DFT results

## CuMnTe2 (P-4m2)
r2SCAN+rVV10 results
volume: 27.2 Å³ per atom

## Cu2GeS2Se (Imm2), (001)-plane biaxial strain: -0.5%
DFT-HSE06 results
volume: 19.6 Å³ per atom

## Cu2SnTe3 (Imm2), +2% biaxial strain in the (010) plane
DFT (LDA) results
volume: 28.5 Å³ per atom

## intermetallic RuPtRhAl3 (Amm2)
DFT-r2SCAN results
volume: 14.1 Å³ per atom

## CO2-III (Cmce), at 4 GPa
r2SCAN+D3(BJ) results
volume: 11.3 Å³ per atom
observed: CO2 (Pa-3) at ambient pressure: volume 14.82 Å³/atom (150 K, diffraction)

## intermetallic Ba2Pt2InSn3 (Cm)
DFT-r2SCAN results
volume: 27.5 Å³ per atom

## intermetallic MgTaAu2 (I4/mmm)
rev-vdW-DF2 results
volume: 17.6 Å³ per atom

## Zr2Hf4TaMoGe4 (I4mm)
PET-OMAD-S (machine-learned potential) results
volume: 18.3 Å³ per atom